{"compound": "Y2Ba2S5", "space_group": "Ima2", "method": "B3LYP", "calculated energy gap [eV]": 3.37}
{"compound": "VP3O9", "space_group": "P212121", "method": "HSE06 hybrid DFT", "calculated energy gap [eV]": 3.41}
{"compound": "Cs6AtBr5", "space_group": "C2/m", "method": "HSE06 hybrid DFT", "calculated energy gap [eV]": 4.78}
{"compound": "UHSe2", "space_group": "R3m", "method": "HSE06 hybrid DFT", "calculated energy gap [eV]": 1.82}
{"compound": "Cr2Cu5O10", "space_group": "P-1", "method": "HSE06 hybrid DFT", "calculated energy gap [eV]": 1.64}
{"compound": "CaAcPTe", "space_group": "R3m", "method": "HSE06 hybrid DFT", "calculated energy gap [eV]": 1.58}
{"compound": "Cr6AlGaN2", "space_group": "Fm-3m", "method": "r2SCAN meta-GGA", "calculated energy gap [eV]": 0.00}
{"compound": "PbFCl-type ZrOS", "method": "PBEsol+SOC", "calculated energy gap [eV]": 0.55}
{"compound": "AlRe", "space_group": "P4/nmm", "method": "r2SCAN meta-GGA", "calculated energy gap [eV]": 0.00}
{"compound": "BiSiSe3", "space_group": "R-3", "method": "HSE06 hybrid DFT", "calculated energy gap [eV]": 1.30}
{"compound": "W4S3Se5", "space_group": "Pm", "method": "DFT-LDA", "calculated energy gap [eV]": 0.87}
{"compound": "C12H17NO2S4", "space_group": "P-1", "method": "HSE06 hybrid DFT", "calculated energy gap [eV]": 4.50}
{"compound": "Co3LaP2", "space_group": "C2/m", "method": "r2SCAN meta-GGA", "calculated energy gap [eV]": 0.00}
{"compound": "PtP2O6", "space_group": "Pmna", "method": "HSE06 hybrid DFT", "calculated energy gap [eV]": 4.39}
{"compound": "PdNiZr4", "space_group": "I422", "method": "mBEEF", "calculated energy gap [eV]": 0.00}
{"compound": "Y2C2F", "space_group": "C2/c", "method": "r2SCAN meta-GGA", "calculated energy gap [eV]": 0.00}
{"compound": "Hg2Cd3MgTe6", "space_group": "P3m1", "method": "HSE06 hybrid DFT", "calculated energy gap [eV]": 0.87}
{"compound": "ZrHfP2S2", "space_group": "Imm2", "method": "r2SCAN meta-GGA", "calculated energy gap [eV]": 0.00}
{"compound": "Sn2MnCsCl8", "space_group": "P-1", "method": "HSE06 hybrid DFT", "calculated energy gap [eV]": 1.81}
{"compound": "PdAuAgSn2", "space_group": "P3m1", "method": "optB88-vdW", "calculated energy gap [eV]": 0.00}
{"compound": "AgSr2Ge2", "space_group": "C2/m", "method": "HSE06 hybrid DFT", "calculated energy gap [eV]": 0.00}
{"compound": "FeNi", "space_group": "Pmma", "method": "WC", "calculated energy gap [eV]": 0.00}
{"compound": "CaZn2CoTe4", "space_group": "Cm", "method": "r2SCAN meta-GGA", "calculated energy gap [eV]": 0.00}
{"compound": "SnSi6C", "space_group": "P-42m", "method": "GFN1-xTB (tight binding)", "calculated energy gap [eV]": 0.00}
{"compound": "InMoHf2", "space_group": "P4/mmm", "method": "r2SCAN meta-GGA", "calculated energy gap [eV]": 0.00}
{"compound": "PaCeSi2O8", "space_group": "I-4m2", "method": "HSE06 hybrid DFT", "calculated energy gap [eV]": 1.21}
{"compound": "Sn2Tm2O7", "space_group": "Fd-3m", "method": "HSE06 hybrid DFT", "remark": "4f levels left out", "calculated energy gap [eV]": 4.50}
{"compound": "PuMgAcO6", "space_group": "P312", "method": "r2SCAN meta-GGA", "calculated energy gap [eV]": 1.82}
{"compound": "Nb2Cu3O8", "space_group": "P-1", "method": "HSE06 hybrid DFT", "calculated energy gap [eV]": 3.26, "observed": "Nb2Cu3O8 (P-1): band gap 2.5 eV (film, 145 nm, 295 K, UV-vis absorption edge)"}
{"compound": "MoWS4", "space_group": "Pmm2", "method": "r2SCAN+rVV10", "calculated energy gap [eV]": 1.34, "observed": "MoWS4 (alloy, P63/mmc): band gap 1.4 eV (photoluminescence at ambient conditions)"}
{"compound": "ZnCN2", "space_group": "I-42d", "method": "GW (G0W0 from r2SCAN)", "calculated energy gap [eV]": 5.63, "observed": "band gap 4.32 eV (indirect gap)"}
{"compound": "NpMgEu2O6", "space_group": "C2/m", "method": "r2SCAN+U", "calculated energy gap [eV]": 0.00}